r2SCAN predicts that BiGa₂S₄ [P4/nnc, tetragonal] has a phonon entropy at 50 K of 30.8 J/(mol K), a phonon entropy at 100 K of 79.8 J/(mol K), a phonon entropy at 200 K of 162.4 J/(mol K), a phonon entropy at 298 K of 222.6 J/(mol K), a phonon entropy at 600 K of 338.8 J/(mol K) and a phonon entropy at 1000 K of 426.3 J/(mol K).

r²SCAN+rVV10 predicts that RbS₃SiTl [C2/m, monoclinic] has a phonon entropy at 50 K of 49.2 J/(mol K), a phonon entropy at 100 K of 103.2 J/(mol K), a phonon entropy at 200 K of 177.6 J/(mol K), a phonon entropy at 298 K of 229.2 J/(mol K), a phonon entropy at 600 K of 327.0 J/(mol K) and a phonon entropy at 1000 K of 402.0 J/(mol K).

r²SCAN+U gives Sr3Mn2O6 [I4/mmm] a phonon entropy at 50 K of 12 J/(mol K), a phonon entropy at 100 K of 58 J/(mol K), a phonon entropy at 200 K of 161 J/(mol K), a phonon entropy at 298 K of 244 J/(mol K), a phonon entropy at 600 K of 416 J/(mol K) and a phonon entropy at 1000 K of 552 J/(mol K).

r2SCAN gives Ag₃Ca₂O₆Ta [C2/m, monoclinic] a phonon entropy at 50 K of 44 J/(mol K), a phonon entropy at 100 K of 109 J/(mol K), a phonon entropy at 200 K of 222 J/(mol K), a phonon entropy at 298 K of 312 J/(mol K), a phonon entropy at 600 K of 498 J/(mol K) and a phonon entropy at 1000 K of 646 J/(mol K).

r2SCAN predicts that AgF₆MgZn [C2/c, monoclinic] has a phonon entropy at 50 K of 17.1 J/(mol K), a phonon entropy at 100 K of 60.3 J/(mol K), a phonon entropy at 200 K of 150.3 J/(mol K), a phonon entropy at 298 K of 221.4 J/(mol K), a phonon entropy at 600 K of 365.4 J/(mol K) and a phonon entropy at 1000 K of 477.0 J/(mol K).

r²SCAN+U gives CaMg₃₀O₃₂V [P4/mmm, tetragonal] a phonon entropy at 50 K of 6 J/(mol K), a phonon entropy at 100 K of 90 J/(mol K), a phonon entropy at 200 K of 474 J/(mol K), a phonon entropy at 298 K of 890 J/(mol K), a phonon entropy at 600 K of 1837 J/(mol K) and a phonon entropy at 1000 K of 2611 J/(mol K).

r²SCAN+rVV10 predicts that GaGeSe₃ [P3̄1m, trigonal] has a phonon entropy at 50 K of 24.0 J/(mol K), a phonon entropy at 100 K of 68.5 J/(mol K), a phonon entropy at 200 K of 137.5 J/(mol K), a phonon entropy at 298 K of 183.5 J/(mol K), a phonon entropy at 600 K of 268.0 J/(mol K) and a phonon entropy at 1000 K of 331.0 J/(mol K).

r²SCAN+rVV10 gives AlBa₂ScTe₅ [Cmc2₁, orthorhombic] a phonon entropy at 50 K of 72.9 J/(mol K), a phonon entropy at 100 K of 173.7 J/(mol K), a phonon entropy at 200 K of 307.8 J/(mol K), a phonon entropy at 298 K of 392.4 J/(mol K), a phonon entropy at 600 K of 546.3 J/(mol K) and a phonon entropy at 1000 K of 660.6 J/(mol K).

r2SCAN gives CaZn(CO3)2 [R-3] a phonon entropy at 50 K of 10 J/(mol K), a phonon entropy at 100 K of 43 J/(mol K), a phonon entropy at 200 K of 114 J/(mol K), a phonon entropy at 298 K of 171 J/(mol K), a phonon entropy at 600 K of 299 J/(mol K) and a phonon entropy at 1000 K of 411 J/(mol K).

r²SCAN+rVV10 gives CuPt-ordered AsIn₂P a phonon entropy at 50 K of 21.6 J/(mol K), a phonon entropy at 100 K of 53.2 J/(mol K), a phonon entropy at 200 K of 104.4 J/(mol K), a phonon entropy at 298 K of 140.0 J/(mol K), a phonon entropy at 600 K of 207.2 J/(mol K) and a phonon entropy at 1000 K of 257.6 J/(mol K).

r²SCAN+rVV10 predicts that ErSe₂Tl [R3̄m, rhombohedral] has a phonon entropy at 50 K of 38.0 J/(mol K), a phonon entropy at 100 K of 85.6 J/(mol K), a phonon entropy at 200 K of 147.2 J/(mol K), a phonon entropy at 298 K of 185.6 J/(mol K), a phonon entropy at 600 K of 254.4 J/(mol K) and a phonon entropy at 1000 K of 305.2 J/(mol K).

r²SCAN+U gives Ba₄Co₆F₁₉ [C2, monoclinic] a phonon entropy at 50 K of 67 J/(mol K), a phonon entropy at 100 K of 229 J/(mol K), a phonon entropy at 200 K of 554 J/(mol K), a phonon entropy at 298 K of 798 J/(mol K), a phonon entropy at 600 K of 1270 J/(mol K) and a phonon entropy at 1000 K of 1633 J/(mol K).

r2SCAN predicts that Fe₂KS₃ [Cmcm, orthorhombic] has a phonon entropy at 50 K of 28.2 J/(mol K), a phonon entropy at 100 K of 73.2 J/(mol K), a phonon entropy at 200 K of 145.2 J/(mol K), a phonon entropy at 298 K of 196.8 J/(mol K), a phonon entropy at 600 K of 295.8 J/(mol K) and a phonon entropy at 1000 K of 371.4 J/(mol K).

r2SCAN gives CuGd₃GeS₇ [P6₃, hexagonal] a phonon entropy at 50 K of 40 J/(mol K), a phonon entropy at 100 K of 122 J/(mol K), a phonon entropy at 200 K of 268 J/(mol K), a phonon entropy at 298 K of 372 J/(mol K), a phonon entropy at 600 K of 571 J/(mol K) and a phonon entropy at 1000 K of 721 J/(mol K).

r2SCAN predicts that Nb3AlC2 [P63/mmc] has a phonon entropy at 50 K of 3.6 J/(mol K), a phonon entropy at 100 K of 23.4 J/(mol K), a phonon entropy at 200 K of 73.2 J/(mol K), a phonon entropy at 298 K of 115.2 J/(mol K), a phonon entropy at 600 K of 205.2 J/(mol K) and a phonon entropy at 1000 K of 278.4 J/(mol K).

r²SCAN+rVV10 gives Ag₂AlScSe₄ [Pmn2₁, orthorhombic] a phonon entropy at 50 K of 68.8 J/(mol K), a phonon entropy at 100 K of 144.0 J/(mol K), a phonon entropy at 200 K of 252.0 J/(mol K), a phonon entropy at 298 K of 324.0 J/(mol K), a phonon entropy at 600 K of 458.4 J/(mol K) and a phonon entropy at 1000 K of 559.2 J/(mol K).

r2SCAN predicts that Sr5Nb4O15 [P-3c1] has a phonon entropy at 50 K of 41 J/(mol K), a phonon entropy at 100 K of 149 J/(mol K), a phonon entropy at 200 K of 365 J/(mol K), a phonon entropy at 298 K of 540 J/(mol K), a phonon entropy at 600 K of 907 J/(mol K) and a phonon entropy at 1000 K of 1200 J/(mol K). Experimentally, it has a standard entropy of 524.4 J/(mol K) (298 K, literature standard entropy).

r²SCAN+U predicts that perovskite CaMoO₃ has a phonon entropy at 50 K of 3.5 J/(mol K), a phonon entropy at 100 K of 20.0 J/(mol K), a phonon entropy at 200 K of 60.5 J/(mol K), a phonon entropy at 298 K of 96.5 J/(mol K), a phonon entropy at 600 K of 172.5 J/(mol K) and a phonon entropy at 1000 K of 233.5 J/(mol K). When it is measured, the standard entropy is 24.7 cal/(mol K) (298 K).

r2SCAN predicts that Br₈GeLi₆ [Fm3̄m, cubic] has a phonon entropy at 50 K of 90 J/(mol K), a phonon entropy at 100 K of 243 J/(mol K), a phonon entropy at 200 K of 460 J/(mol K), a phonon entropy at 298 K of 602 J/(mol K), a phonon entropy at 600 K of 856 J/(mol K) and a phonon entropy at 1000 K of 1047 J/(mol K).

r2SCAN gives BaO₆RhSb [P312, trigonal] a phonon entropy at 50 K of 19.8 J/(mol K), a phonon entropy at 100 K of 57.6 J/(mol K), a phonon entropy at 200 K of 130.5 J/(mol K), a phonon entropy at 298 K of 192.6 J/(mol K), a phonon entropy at 600 K of 326.7 J/(mol K) and a phonon entropy at 1000 K of 436.5 J/(mol K).

r²SCAN+U predicts that Sc2V3O8 [P-1] has a phonon entropy at 50 K of 5 J/(mol K), a phonon entropy at 100 K of 32 J/(mol K), a phonon entropy at 200 K of 120 J/(mol K), a phonon entropy at 298 K of 204 J/(mol K), a phonon entropy at 600 K of 396 J/(mol K) and a phonon entropy at 1000 K of 554 J/(mol K).

r2SCAN gives F₁₂OTl₂Zr₃ [R3̄m, rhombohedral] a phonon entropy at 50 K of 65 J/(mol K), a phonon entropy at 100 K of 158 J/(mol K), a phonon entropy at 200 K of 337 J/(mol K), a phonon entropy at 298 K of 477 J/(mol K), a phonon entropy at 600 K of 763 J/(mol K) and a phonon entropy at 1000 K of 986 J/(mol K).

r2SCAN gives B₆Mg₄O₁₂Se [I4̄3m, cubic] a phonon entropy at 50 K of 12 J/(mol K), a phonon entropy at 100 K of 51 J/(mol K), a phonon entropy at 200 K of 156 J/(mol K), a phonon entropy at 298 K of 264 J/(mol K), a phonon entropy at 600 K of 547 J/(mol K) and a phonon entropy at 1000 K of 807 J/(mol K).

r2SCAN predicts that BaNdInO4 [P21/c] has a phonon entropy at 50 K of 18.9 J/(mol K), a phonon entropy at 100 K of 58.8 J/(mol K), a phonon entropy at 200 K of 131.6 J/(mol K), a phonon entropy at 298 K of 186.9 J/(mol K), a phonon entropy at 600 K of 298.9 J/(mol K) and a phonon entropy at 1000 K of 385.7 J/(mol K).